ZrTe3O8 [Ia-3] was studied in r2SCAN meta-GGA, where its mean atomic volume equals 15.4 Å3/atom. In the lab, it shows a volume of 15.06 Å³/atom (293 K, diffraction).

Pt2FeTi [I4/mmm] was studied in r2SCAN meta-GGA, where its mean atomic volume equals 14.4 Å3/atom.